{"formula": "YCu2Pb", "sg": "Fm-3m", "xc": "PET-OMAD-S (machine-learned potential)", "lowest q = 0 optical phonon frequency ν_opt (minus sign if imaginary) [1/cm]": 111.2, "isotropically averaged linear thermal expansion coefficient (TEC) at 300 K [10⁻⁶/K]": 20.52, "Grüneisen constant γ at 300 K": 2.265, "C_P(T = 300 K) [J/(mol K)]": 101.36, "entropy at 298.15 K [J/(mol K)]": 176.80}
{"formula": "LaYNi₂Ge₄", "sg": "#38", "case": "-0.75% equibiaxial strain in (001)", "xc": "PBEsol+DMFT", "electronic specific-heat coefficient γ [mJ/(mol K²)]": 9.024}
{"formula": "Ni₆InAs", "sg": "#123", "xc": "r2SCAN meta-GGA", "energy above hull (E_hull) [meV atom⁻¹]": 46, "atomization energy per atom [eV atom⁻¹]": 4.25, "density of states at the Fermi energy [per eV per atom]": 0.58, "bare Sommerfeld coefficient [mJ/(mol K²)]": 10.88, "ρ_calc [g/cm3]": 9.49}
{"formula": "HfZr₂Ni₃PdAs₄", "sg": "#6", "xc": "r2SCAN meta-GGA", "energy above hull (E_hull) [meV atom⁻¹]": 41, "atomization energy per atom [eV atom⁻¹]": 5.14, "density of states at the Fermi energy [per eV per atom]": 0.14, "bare Sommerfeld coefficient [mJ/(mol K²)]": 3.5, "ρ_calc [g/cm3]": 8.56, "energy of formation including the spin-orbit interaction [eV atom⁻¹]": -0.841}
{"formula": "ordered CoAs₀.₅P₀.₅", "sg": "#26", "xc": "r2SCAN meta-GGA", "energy above hull (E_hull) [meV atom⁻¹]": 88, "atomization energy per atom [eV atom⁻¹]": 4.25, "density of states at the Fermi energy [per eV per atom]": 0.33, "bare Sommerfeld coefficient [mJ/(mol K²)]": 1.58, "ρ_calc [g/cm3]": 7.56}
{"formula": "Zr₆FeZn", "sg": "#12", "xc": "r2SCAN meta-GGA", "energy above hull (E_hull) [meV atom⁻¹]": 113, "atomization energy per atom [eV atom⁻¹]": 5.04, "density of states at the Fermi energy [per eV per atom]": 0.78, "bare Sommerfeld coefficient [mJ/(mol K²)]": 14.80, "ρ_calc [g/cm3]": 6.82}
{"formula": "Tl₇Th₆F₃₁", "sg": "#146", "case": "element: F", "xc": "PET-MAD, harmonic, at constant volume, on a structure that the potential relaxed and DFT didn't", "harmonic phonon heat capacity at 298 K calculated with a machine-learned potential [J/(mol K)]": 1003}
{"formula": "IrN2", "sg": "P21/c", "xc": "r2SCAN, harmonic", "r2SCAN ratio of the top to the bottom of the first phonon gap (1 if gapless)": 1.66, "zero-point energy (r2SCAN) [meV atom⁻¹]": 98.4, "entropy of lattice vibrations at 298 K at the r2SCAN level [J/(mol K)]": 36.6}
{"formula": "Sc₂N", "sg": "#186", "xc": "r2SCAN meta-GGA", "energy above hull (E_hull) [meV atom⁻¹]": 51, "atomization energy per atom [eV atom⁻¹]": 5.70, "density of states at the Fermi energy [per eV per atom]": 0.36, "bare Sommerfeld coefficient [mJ/(mol K²)]": 2.55, "ρ_calc [g/cm3]": 3.58}
{"formula": "LaCoGe3", "sg": "I4mm", "xc": "PBEsol+DMFT", "electronic specific-heat coefficient γ [mJ/(mol K²)]": 4.760, "experiment": "Sommerfeld coefficient = 4.4 mJ/(mol K²)"}
{"formula": "melt-quenched amorphous Si₃₉Te₁₁Se₅₀ (at.%)", "xc": "r2SCAN+rVV10", "remark": "a learned potential made the glass", "phonon entropy S_ph (T = 300 K) [k_B per atom]": 4.10, "ZPE [meV atom⁻¹]": 40.0}
{"formula": "TaTiW2", "sg": "Fm-3m", "xc": "PET-OMAD-S (machine-learned potential)", "lowest q = 0 optical phonon frequency ν_opt (minus sign if imaginary) [1/cm]": 108.8, "isotropically averaged linear thermal expansion coefficient (TEC) at 300 K [10⁻⁶/K]": 6.911, "Grüneisen constant γ at 300 K": 1.740, "C_P(T = 300 K) [J/(mol K)]": 95.92, "entropy at 298.15 K [J/(mol K)]": 142.88}
{"formula": "Zr3FeGe3", "sg": "C2/m", "xc": "r2SCAN meta-GGA", "energy above hull (E_hull) [meV atom⁻¹]": 27, "atomization energy per atom [eV atom⁻¹]": 5.50, "density of states at the Fermi energy [per eV per atom]": 0.39, "bare Sommerfeld coefficient [mJ/(mol K²)]": 6.44, "ρ_calc [g/cm3]": 7.33}
{"formula": "CaCoSi₂", "sg": "#166", "xc": "r2SCAN meta-GGA", "energy above hull (E_hull) [meV atom⁻¹]": 54, "atomization energy per atom [eV atom⁻¹]": 4.53, "density of states at the Fermi energy [per eV per atom]": 0.48, "bare Sommerfeld coefficient [mJ/(mol K²)]": 4.56, "ρ_calc [g/cm3]": 3.76}
{"formula": "YTi2N3", "sg": "I4/mmm", "xc": "PBEsol+DMFT", "electronic specific-heat coefficient γ [mJ/(mol K²)]": 6.804}
{"formula": "PaHSeBr", "sg": "#160", "xc": "r2SCAN+rVV10", "energy above hull (E_hull) [meV atom⁻¹]": 4, "atomization energy per atom [eV atom⁻¹]": 4.68, "density of states at the Fermi energy [per eV per atom]": 0.44, "bare Sommerfeld coefficient [mJ/(mol K²)]": 4.16, "ρ_calc [g/cm3]": 7.15, "energy of formation including the spin-orbit interaction [eV atom⁻¹]": -1.334}
{"formula": "Ni5Sn", "sg": "Cmmm", "case": "(100) surface, 3.7 Å film", "xc": "PBEsol+DMFT", "electronic specific-heat coefficient γ [mJ/(mol K²)]": 91.74}
{"formula": "Ta₁₀Ge₇", "sg": "#162", "xc": "r2SCAN meta-GGA", "energy above hull (E_hull) [meV atom⁻¹]": 52, "atomization energy per atom [eV atom⁻¹]": 6.62, "density of states at the Fermi energy [per eV per atom]": 0.46, "bare Sommerfeld coefficient [mJ/(mol K²)]": 18.7, "ρ_calc [g/cm3]": 13.73, "energy of formation including the spin-orbit interaction [eV atom⁻¹]": -0.347}
{"formula": "Hf₃ZrNb₂Al₂", "sg": "#6", "xc": "r2SCAN, quasi-harmonic to first order, at constant pressure, with the electrons' part, if any", "r2SCAN isobaric heat capacity at 300 K [J/(mol K)]": 194.4}
{"formula": "Pd₂AuSn₄", "sg": "#166", "case": "(0001)-oriented surface, 9.2 Å thin film", "xc": "PBEsol+DMFT", "electronic specific-heat coefficient γ [mJ/(mol K²)]": 8.911}
{"formula": "NbZnGa₂", "sg": "#119", "xc": "r2SCAN meta-GGA", "energy above hull (E_hull) [meV atom⁻¹]": 57, "atomization energy per atom [eV atom⁻¹]": 3.67, "density of states at the Fermi energy [per eV per atom]": 0.31, "bare Sommerfeld coefficient [mJ/(mol K²)]": 2.92, "ρ_calc [g/cm3]": 7.92}
{"formula": "Sr₂Rh₃AuBi₄", "sg": "#115", "xc": "r2SCAN+rVV10", "energy above hull (E_hull) [meV atom⁻¹]": 92, "atomization energy per atom [eV atom⁻¹]": 3.98, "density of states at the Fermi energy [per eV per atom]": 0.59, "bare Sommerfeld coefficient [mJ/(mol K²)]": 14.0, "ρ_calc [g/cm3]": 10.22, "energy of formation including the spin-orbit interaction [eV atom⁻¹]": -0.395}
{"formula": "Sc₂GeS₅", "sg": "#44", "xc": "a learned potential, harmonic, on a structure that the potential relaxed and DFT didn't", "MLIP ratio of the top to the bottom of the first phonon gap (1 if gapless)": 1, "MLIP zero-point energy E_ZPE [meV atom⁻¹]": 44.5, "vibrational contribution to the entropy at T = 298 K (ML potential) [J/(mol K)]": 208.0}
{"formula": "Al", "sg": "Fm-3m", "xc": "r2SCAN with the coupling to phonons", "Sommerfeld coefficient γ (r2SCAN, SOC-corrected where applicable) [mJ/(mol K²)]": 1.23, "experiment": "Sommerfeld coefficient = 1.35 mJ/(mol K²) (face-centered cubic)"}